| Compound | Symmetry | System | measured | Theory | Remark | Result |
|---|---|---|---|---|---|---|
| Sc3Ni8Rh | R3m | - | - | r2SCAN | - | mean Bader charge (Sc) 1.56 e; mean Bader charge (Ni) -0.50 e; mean Bader charge (Rh) -0.66 e |
| Mn2NiCuSb2 | R3m | 121Sb Mössbauer spectrum | - | r2SCAN | - | mean isomer shift against InSb 1.55 mm/s |
| ordered HgSn0.5Si0.5As2 | #82 | - | - | r2SCAN+rVV10 | - | formation energy -0.04 eV/atom |
| Rh2NiS4 | #12 | j: 0.0, double counting: fixed, bands: pbesol, kelvin: 600 | - | PBEsol+DMFT at 600 K with J = 0 eV and a fixed double counting | - | magnetic ions' share of the states at the poorer edge of the gap by DMFT, taken as 0 if there is no gap or a wide band sets it 0.00 % |
| rock-salt KBr | #225 | - | volume = 35.69 Å³/atom (diffraction) | revPBE | - | volume 40.9 Å³/atom |
| Mg2In3Sn2 | P-1 | - | - | r2SCAN | - | field gradient Vzz (Mg) 0.15 ×10²¹ V/m²; field gradient's asymmetry (Mg) 0.25; quadrupole coupling size (Mg) 0.735 MHz; highest NQR line (Mg) 0.218 MHz; field gradient Vzz (Sn) 5.81 ×10²¹ V/m²; field gradient's asymmetry (Sn) 0.84 |
| Ba4FeGa2S6F4 | Pnma | - | - | r2SCAN | - | field gradient Vzz (Fe) 17.2 ×10²¹ V/m²; field gradient's asymmetry (Fe) 0.18 |
| Al6Ru5Co | #71 | - | - | r2SCAN | - | elastic constant (C11) 367 GPa; elastic constant (C12) 145 GPa; elastic constant (C13) 97.7 GPa; elastic constant (C22) 308 GPa; elastic constant (C23) 149 GPa; elastic constant (C33) 370 GPa |
| NiMgAs2O6 | #1 | - | - | r2SCAN+U | - | formation energy -1.73 eV/atom |
| NiCs3F7 | #127 | - | - | r2SCAN+U | - | distance to the next valence band 0.00 eV |
| half-Heusler NiMgSb(111) slab | - | Mg-terminated, with Ni beneath | - | r2SCAN | - | work function 2.92 eV |
| HfH2Te | #160 | - | - | HSE06 | - | calculated least direct gap 1.32 eV; calculated band gap with spin-orbit coupling 0.63 eV; calculated least direct gap with spin-orbit coupling 1.22 eV |
| Zn3Ir2RhZr3 | #189 | - | - | r2SCAN | - | absorption of a small sphere in water (400 to 700 nm) 12 μm²/μm³; absorption of a small sphere in water (700 to 1350 nm) 6.0 μm²/μm³ |
| Li8RhO6 | R-3 | - | - | r2SCAN | - | largest atomic moment 0.55 μB; magnetisation 0.00 T |
| Cr2Bi6O15 | #37 | - | - | r2SCAN | - | field gradient Vzz (Cr) 1.49 ×10²¹ V/m²; field gradient's asymmetry (Cr) 0.24; quadrupole coupling size (Cr) 5.39 MHz; highest NQR line (Cr) 2.72 MHz |
| GaZrAu2 | #139 | - | - | r2SCAN | - | resistivity times mean free path along worst axis 14.4 ×10⁻¹⁶ Ω m² |
| V2CrS6 | #13 | - | - | r2SCAN+rVV10 | - | electron mass (at 23° from the normal to the bc plane) 0.97 m_e; electron mass (along b) 1.9 m_e; electron mass (at 2° from [10−1]) 3.4 m_e |
| NbFeSr4O8 | #65 | - | - | r2SCAN+U | without LO-TO splitting | highest zone-center phonon 835 cm-1 |
| GaFrH3 | #12 | - | - | r2SCAN shifted to the HSE06 gap | - | onset of direct absorption at 1 per μm 3.86 eV; calculated onset above band gap 0.11 eV; onset of direct absorption at 10 per μm 4.51 eV; direct absorption at 589 nm 0.00 per μm; efficiency of an ideal solar cell 0.5 μm thick by direct absorption 0.1 % |
| MoV8Ta3 | #156 | - | - | r2SCAN | - | calculated band gap 0.00 eV |
| RbH2AsO4 | #43 | - | - | r2SCAN | - | electron effective mass 0.53 m_e |
| SrMn3B4O12 | #5 | - | - | HSE06 | - | sizes of the largest moments within atomic spheres (Mn) 3.27 μB |
| C11H11ClN2O3 | #2 | - | - | r2SCAN+rVV10 | - | field gradient Vzz (Cl) 37.7 ×10²¹ V/m²; field gradient's asymmetry (Cl) 0.01; quadrupole coupling size (Cl) 74.5 MHz; highest NQR line (Cl) 37.2 MHz |
| AuRu4Hf5 | #123 | - | - | r2SCAN | - | mean interband ε2 from 800 to 2500 nm 33 |